| Formula | Symmetry | Case | Theory | Remark | Result | expt. |
|---|---|---|---|---|---|---|
| barium iron fluoride (BaFeF<sub>4</sub>) | Cmc2<sub>1</sub>, No. 36 | - | BLYP | of the electrons alone, at long wavelengths | index of refraction 1.64; optical birefringence 0.0838 | - |
| NH<sub>4</sub>NaLi<sub>2</sub>(SO<sub>4</sub>)<sub>2</sub> | C2, No. 5 | - | r²SCAN shifted to the HSE06 gap | - | long-wavelength index of refraction 1.51; optical permittivity ε<sub>opt</sub> 2.29; refractive index n (λ = 589 nm) 1.52; birefringence in the long-wavelength limit 0.005; birefringence (λ = 589 nm) 0.005; constringence 86 | - |
| Cu2Fe2TeSe3 | C2 | - | DFT-r2SCAN | - | bulk modulus B 66 GPa | - |
| ordered NiPSe<sub>1.5</sub>S<sub>1.5</sub> | P1, No. 1 | at 300 K | r²SCAN+rVV10 | - | median speed of the phonons responsible for heat conduction along the hardest heat-flow direction 1.7 km/s; median relaxation time of heat-carrying phonons along the lowest-κ direction 63 ps | - |
| nickel niobium oxide (NiNb<sub>2</sub>O<sub>6</sub>) | P4<sub>2</sub>/mnm, No. 136 | - | r²SCAN+DMFT at 600 K | - | proportion of states on the magnetic ions at the poorer edge of the DMFT band gap, defined as 0 if the gap is absent or set by a broad band 1 % | - |
| AuAg4In | Cmmm | - | LDA (VWN) | - | electronic density of states near the Fermi level (within about 0.2 eV) 0.281 states/eV per atom | - |
| calcium copper germanide (Ca<sub>2</sub>CuGe<sub>2</sub>) | C2/m, No. 12 | - | DFT-r2SCAN | - | softest optical mode frequency at q = 0 (negative if unstable) 66.61 cm-1 | - |
| MgCd2SSe2 | Cmc21 | - | DFT-HSE06 | - | calculated smallest direct gap 2.510 eV | - |
| tetragonal KN<sub>3</sub> | I4/mcm, No. 140 | - | r²SCAN0 | - | calculated band gap 6.51 eV | - |
| Rb<sub>2</sub>CN<sub>2</sub> | C2/m, No. 12 | - | DFT-r2SCAN | - | centroid of the Rb-projected phonon DOS 80 cm-1; centroid of the C-projected phonon DOS 837 cm-1; centroid of the N-projected phonon DOS 486 cm-1 | - |
| Mg-Fe-Co compound Mg<sub>2</sub>FeCo<sub>3</sub> | R-3m, No. 166 | Zn dopant on a Co site (ZnCo), 1 in 12 | DFT-PBEsol | doubtful | net μ<sub>spin</sub> per cell 21.59 μB | - |
| AsCl5 | P63/mmc | - | DFT (LDA) | - | formation energy per atom -0.62 eV per atom | - |
| LaRh2SbAs | P4/nmm | - | DFT-r2SCAN | - | La 5d partial density of states at the Fermi level per eV per La atom 0.57; La 4f partial density of states at the Fermi level per eV per La atom 0.092; Rh 4d partial density of states at the Fermi level per eV per Rh atom 0.57; Sb 5s partial density of states at the Fermi level per eV per Sb atom 0.016; Sb 5p partial density of states at the Fermi level per eV per Sb atom 0.39; As 4s partial density of states at the Fermi level per eV per As atom 0.061 | - |
| Au-Pd-Sn compound Au<sub>2</sub>PdSn | P4/mmm, No. 123 | - | DFT-r2SCAN | - | 5p-projected electron count per Sn site in the occupied bands 2.8; occupied Sn 5p band centre relative to E<sub>F</sub> -4.28 eV | - |
| tin bismuth antimonide (SnBiSb<sub>2</sub>) | P4/mmm, No. 123 | recoil-free γ-ray resonance absorption by tin-119 | r²SCAN+rVV10 | - | chemical isomer shift of tin relative to SnO<sub>2</sub> or CaSnO<sub>3</sub> 2.58 mm/s; nuclear quadrupole splitting of Sn -0.02 mm/s | - |
| Cs<sub>2</sub>TeS<sub>4</sub> | C2/m, No. 12 | - | r²SCAN+rVV10 | - | 3p-projected electron count per S site in the occupied bands 4.5; centre of gravity of the occupied S 3p states with respect to the top of the valence band -2.95 eV | - |
| tetragonal YNbO<sub>4</sub> | - | antisite Nb on the Y sublattice (NbY) | r²SCAN with HSE06 band edges | further charges may be stable | zero-phonon line for hole capture in charge state +1 3.47 eV; relaxation energy for hole capture in charge state +1 0.84 eV; average phonon energy ⟨ħω⟩ for hole trapping at a defect of charge +1 78 meV; lower limit on the Huang–Rhys factor for hole capture by a center of charge +1 10.8; classical barrier height E<sub>b</sub> for nonradiative h⁺ capture at q = +1 2.06 eV; peak emission energy E<sub>em</sub> for hole capture at charge +1 (if radiative) 2.63 eV | - |
| YbH2P2O7 | C2/c | - | DFT-r2SCAN | - | 3p-projected electron count per P site in the occupied bands 0.8; occupied P 3p band centre relative to E<sub>F</sub> -10.25 eV; 2p-projected electron count per O site in the occupied bands 4.3; occupied O 2p band centre relative to E<sub>F</sub> -8.42 eV | - |
| rock-salt CrN | Fm-3m, No. 225 | - | DFT-r2SCAN | - | elastic constant C<sub>11</sub> 609 GPa; elastic constant C<sub>12</sub> 97.7 GPa; elastic constant C<sub>44</sub> 161 GPa | CrN (Fm-3m): C11 = 540 GPa (film, X-ray diffraction strain analysis of a polycrystalline coating) |
| strontium tungsten nitride (Sr<sub>5</sub>W<sub>2</sub>N<sub>7</sub>) | P-1, No. 2 | - | r²SCAN shifted to the HSE06 gap | - | long-wavelength index of refraction 2.33; optical permittivity ε<sub>opt</sub> 5.42; refractive index n (λ = 589 nm) 2.51; birefringence in the long-wavelength limit 0.156; birefringence (λ = 589 nm) 0.247; direct absorption onset at α = 1 μm⁻¹ 2.25 eV | - |
| nickel gallium oxide (NiGaO<sub>3</sub>) | - | slab cut parallel to the (001) plane, about 9 Å thick ({0001} on the underlying hexagonal axes) | DFT-PBEsol | - | net magnetic moment μ 0.20 μB/atom | - |
| Sc9Mg5Ni4 | P4/mmm | - | DFT-r2SCAN | - | reflection dip wavelength λ<sub>dip</sub> 620 nm; reflectivity at the dip wavelength 49 % | - |
| ordered BaGe<sub>2.5</sub>Si<sub>1.5</sub>O<sub>9</sub> | P-6, No. 174 | p-type transport | HSE06 + SOC | - | Seebeck coefficient S at T = 900 K and doping concentration 1e+18 cm⁻³ 786 uV/K; Seebeck coefficient S at T = 900 K and doping concentration 1e+19 cm⁻³ 588 uV/K; Seebeck coefficient S at T = 900 K and doping concentration 1e+20 cm⁻³ 390 uV/K; Seebeck coefficient S at T = 900 K and doping concentration 1e+21 cm⁻³ 191 uV/K | - |
| Hf-Nb-Sn compound HfNbSn | I4/mmm, No. 139 | - | DFT-r2SCAN | - | plasma energy ħω_p 3.77 eV; root-mean-square Fermi velocity 5.31 ×10⁵ m/s; bulk resistivity × electron mean free path 18.8 ×10⁻¹⁶ Ω m²; minimum plasma frequency 3.62 eV; max. plasma freq. 3.85 eV; electrical resistivity times electron mean free path (ρ·λ) for transport along the best axis 18.4 ×10⁻¹⁶ Ω m² | - |
| cesium samarium sulfide (CsSmS<sub>2</sub>) | R-3m, No. 166 | - | r²SCAN+rVV10 | - | atomic volume 29.9 A^3/atom | - |
| gittinsite (CaZrSi<sub>2</sub>O<sub>7</sub>) | - | Li dopant on a Ca site (LiCa) | r²SCAN with HSE06 band edges | further charges may be stable | zero-phonon transition energy for electron capture by the q = 0 defect 5.11 eV; lattice relaxation energy for electron capture by the 0 charge state 1.51 eV; average phonon energy for electron capture in charge state 0 73 meV; HR factor S, lower limit (e⁻ capture, charge state 0) 20.7; classical NMP barrier (e⁻ capture, initial charge state 0) 2.14 eV; PL peak position for radiative electron capture by the 0 charge state 3.60 eV | - |
| Au-Al compound Au<sub>7</sub>Al<sub>3</sub> | P6<sub>3</sub>mc, No. 186 | - | DFT-r2SCAN | - | ħω_p (intraband, unscreened) 4.98 eV; smallest principal value of unscreened ħω_p 4.44 eV; localised surface plasmon Q factor (−ε<sub>1</sub>/ε<sub>2</sub>) for 633 nm light 0.57; solar absorptivity of the opaque material 29 %; visible transmittance T<sub>vis</sub> at a film thickness of 10 nm 21 %; width of the hyperbolic frequency range 0.00 eV | - |
| Na<sub>3</sub>Al(PO<sub>4</sub>)<sub>2</sub> | C2/m, No. 12 | - | DFT-r2SCAN | - | V<sub>zz</sub> at the Al nucleus -1.01 ×10²¹ V/m²; asymmetry parameter of the electric field gradient at Al 0.60; magnitude of C<sub>Q</sub>(Al) 3.58 MHz; highest-frequency Al NQR line 1.01 MHz; V<sub>zz</sub> at the P nucleus -2.20 ×10²¹ V/m²; asymmetry parameter of the electric field gradient at P 0.05 | - |
| manganese chromium vanadium sulfide (MnCrVS<sub>4</sub>) | Cm, No. 8 | at 300 K | DFT-r2SCAN | - | lattice thermal conductivity κ<sub>L</sub> 3.7 W m-1 K-1; monoisotopic lattice thermal conductivity 3.7 W m-1 K-1; lattice thermal conductivity κ<sub>L</sub> for 100 nm grains 2.6 W m-1 K-1; lattice thermal diffusivity 1.7 mm²/s; volumetric heat capacity at constant volume 2.19 MJ/(m³ K); anharmonic linewidth/frequency (heat-capacity-weighted, %) 2.1 | - |
| rubidium indium antimonide (Rb<sub>2</sub>InSb<sub>2</sub>) | C2/m, No. 12 | - | r²SCAN+rVV10 | - | average QTAIM atomic volume of Rb 30.2 Å3; average QTAIM atomic volume of In 29.0 Å3; average QTAIM atomic volume of Sb 47.8 Å3 | - |
| YOs<sub>2</sub>GeP | I4mm, No. 107 | - | OFR2 | doubtful: it includes the strain energy of another functional's geometry | formation energy per atom -0.66 eV per atom | - |
| thulium neptunium oxide (TmNpO<sub>4</sub>) | R-3m, No. 166 | - | DFT-r2SCAN | - | minimum neptunium–oxygen bond distance d<sub>min</sub> 2.12 Å; minimum thulium–oxygen bond distance d<sub>min</sub> 2.28 Å | - |